When La2NiSb2 (P63/mmc) (temperature: 1200) is calculated with PET-MAD, the max(α_a, α_b, α_c) − min(α_a, α_b, α_c) for 300–1200 K (MD, universal ML potential) is 19.5 ppm/°C.
When the (10-10) surface of TiRuP (P-62m) (slab thickness = 5.4 Å) is calculated with r2SCAN meta-GGA, the density of states N(E) averaged over approximately E_F ± 0.2 eV is 0.935 states/eV per atom.
We ran r²SCAN+U on NaCeScCl6 (C2/c) and found that its volume per atom is 28 Å³ per atom.
We ran RPBE on the (110) surface of B2 TiCo and found that its E_ad of C using RPBE is 1.02 eV.
We ran r²SCAN+U on ZrWO4 (I41/amd) and found that its sum of the elastic compliance constants s11 and s12 at 0 K is 1.59 1/TPa, its elastic compliance constant s13 at T = 0 K is -0.36 1/TPa and its elastic compliance constant s33 at T = 0 K is 1.94 1/TPa.
When holes in ordered SnTe0.25S0.75 (Pm) is calculated with r²SCAN with spin–orbit coupling (remark: The undoped crystal's own electrons and holes change the coefficient by 10 μV/K or more up to 10¹⁸ per cm³ at 600 K and up to 10¹⁹ at 900 K, and the second set's often at heavier doping and lower temperature too. Those values hang on the gap, and on giving electrons and holes the same relaxation time. r2SCAN usually makes a gap too narrow. HSE06 gives these bands a gap of 0.66 eV), the S (900 K, doping 1e+18 cm⁻³) is 84 μV/K, the S (900 K, doping 1e+19 cm⁻³) is 302 μV/K, the S (900 K, doping 1e+20 cm⁻³) is 175 μV/K and the S (900 K, doping 1e+21 cm⁻³) is 62 μV/K.
We ran r2SCAN meta-GGA on CrCuAl2 (P4/mmm) and found that its D(E_F) is 0.46 per eV per atom.
We ran r²SCAN+D3(BJ) on Hf2TiS3Se3 (P3m1) and found that its lowest zone-center optical phonon frequency (negative if imaginary) is 19.04 cm-1.
When Ti6Pb2O (P-3m1) is calculated with r2SCAN meta-GGA, the theoretical density is 7.96 g cm⁻³, the energy relative to competing phases is -4 meV/atom, the energy of cohesion is 4.82 eV/atom and the density of states at the Fermi level is 0.76 per eV per atom.
We ran HSE06 hybrid DFT on NaLiTi2H2F12 (C2/c) and found that its theoretical bandgap is 6.9 eV.
We ran r²SCAN, with faces that a learned potential relaxed and DFT didn't on hexagonal gadolinium indate (face: (1 1 10)) and found that its E_f (5 nm NP, from slabs relaxed by MLIP, not DFT) is -2.631 eV/atom.
We ran r²SCAN+rVV10 on melt-quenched amorphous B-C (31 at.% C, balance B, ρ = 2.101 g/cm³) (remark: a learned potential made the glass) and found that its hydrostatic pressure is -7.2 GPa.
We ran r²SCAN+rVV10 on Ti2PS10 (P21212) and found that its interlayer d-spacing of the bulk is 7.20 Å and its shortest distance between atoms in adjacent layers is 3.21 Å.
We ran r²SCAN with hybrid band edges on GaN covered by amorphous AlPO4 (remark: a learned potential made the glass; this method failed a lab check: barrier for electrons) and found that its conduction-band offset ΔE_c (AlPO4 relative to GaN) is 4.078 eV.
When a-Ni4W3B2P is calculated with r2SCAN meta-GGA (remark: a learned potential made the glass), the KG electrical resistivity at 300 K is 184 μΩ cm.
When O substituting for N (site 4 of 4) in Ta7NbN8 (C2) (1 in 24) is calculated with DFT (PBEsol), the substitutional energy is -0.5 eV.
When a S-on-Hg antisite defect in CuHg2BS4 (I-4) (2c position, (x, y, z) = (0, 0.5, 0.25), growth chemical potentials minimizing the defect's E_form) is calculated with r²SCAN with HSE06 band edges (remark: further charges may be stable), the midgap formation energy is 1.44 eV.
We ran r²SCAN+rVV10 on RbAgCaCl4 (P21/m) and found that its effective mass of electrons is 0.49 m₀.
When calcium bromapatite (Ca5(PO4)3Br) (calculated at 300 K) is calculated with r2SCAN meta-GGA, the phonon frequency at 50% of cumulative κ_lat (grain size 100 nm) is 63 cm-1 and the phonon frequency at 90% of cumulative κ_lat (grain size 100 nm) is 218 cm-1.
When SrAu6Zn6 (Immm) is calculated with r2SCAN meta-GGA, the D(E_F) is 0.27 per eV per atom.
We ran DFT-LDA on HfZr2Rh6Ga3 (Immm) (P = 7.5 GPa) and found that its density of states N(E) averaged over approximately E_F ± 0.4 eV is 0.306 states/eV per atom.
We ran HSE06 hybrid DFT on YZn3 (Pm-3m) and found that its volume per atom is 20 Å³ per atom. When YZn3 (Pnma) is measured, the volume is 18.62 Å³/atom (diffraction).
When electrons in brannerite-type MgV2O6 (C2/m) is calculated with HSE06 with spin–orbit coupling, the largest ratio of power factor to scattering time at 300 K is 25 ×10¹⁰ W/(m K² s), the largest ratio of power factor to scattering time at 600 K is 44 ×10¹⁰ W/(m K² s) and the largest ratio of power factor to scattering time at 900 K is 52 ×10¹⁰ W/(m K² s).
When a self-trapped electron in AgInP2Se6 (P-31c) is calculated with r²SCAN+rVV10 (remark: no self-trapped carrier was found), the self-trapping energy is 0.00 eV.
We ran r²SCAN with spin–orbit coupling on holes in β-NaFeO2-type magnesium silicon nitride and found that its S (300 K, doping 1e+18 cm⁻³) is 643 μV/K, its S (300 K, doping 1e+19 cm⁻³) is 446 μV/K, its S (300 K, doping 1e+20 cm⁻³) is 253 μV/K and its S (300 K, doping 1e+21 cm⁻³) is 99 μV/K.
We ran r²SCAN with spin–orbit coupling on RbNbBr3Cl3 (R3m) and found that its valence-band Δ_SO is 0.21 eV, its energy separation of the spin-split valence bands is 0.00 meV and its SOC-induced conduction-band spin splitting is 0.00 meV.
We ran HSE06 with r²SCAN's spin-orbit shift on WTe2 on PbI2 and found that its theoretical energy gap of PbI2 is 2.54 eV and its theoretical energy gap of WTe2 is 1.14 eV.
We ran r2SCAN meta-GGA on marcasite-type manganese diantimonide and found that its heat of formation is -0.1 eV/atom.
When Er2Rh3Si (R-3m) is calculated with r2SCAN meta-GGA (remark: without LO-TO splitting), the highest Γ-point phonon frequency is 353 cm-1.
When the (110) surface of BNbO4 (F-43m) (slab thickness = 5.4 Å) is calculated with HISS+SOC, the CBM depth below vacuum is 4.6 eV.
We ran RPA@r²SCAN on PtRu2NiGe4 (Pm) and found that its heat of formation is -0.3 eV/atom.
We ran r2SCAN meta-GGA on La2Au6Ga (P-3m1) and found that its first-neighbor distance r(Au–Ga) is 2.64 Å and its first-neighbor distance r(La–Au) is 3.19 Å.